DFT results

## monoclinic Rb2HAsO4·6H2O (Cc, No. 9)
HSE06 hybrid DFT results
calculated band gap E_g: 6.20 eV

## rhombohedral CdO6Rb2Se2 (R-3m, No. 166)
HSE06 hybrid DFT results
calculated band gap E_g: 5.44 eV
experiment: band gap 4.75 eV (powder, UV-vis diffuse reflectance)

## orthorhombic Al3Fe5 (Cmmm, No. 65), +1.5% uniaxial strain along [001]
HSE06 hybrid DFT results
calculated band gap E_g: 0.00 eV

## tetragonal BrCs2INa2O (I4mm, No. 107)
DSH results
calculated band gap E_g: 4.64 eV

## triclinic BaHSb (P1, No. 1), -3% biaxial strain in the (010) plane
HSE06 hybrid DFT results
calculated band gap E_g: 0.90 eV

## triclinic ordered VPtS3Te0.5Se0.5 (P1, No. 1), spins ferromagnetic
HSE06+D3(BJ) results
calculated band gap E_g: 0.00 eV

## cubic BeIn2S4 (Fd-3m, No. 227)
r2SCAN meta-GGA results
calculated band gap E_g: 1.74 eV

## hexagonal STeW (P6_3mc, No. 186)
HSE06 hybrid DFT results
calculated band gap E_g: 1.19 eV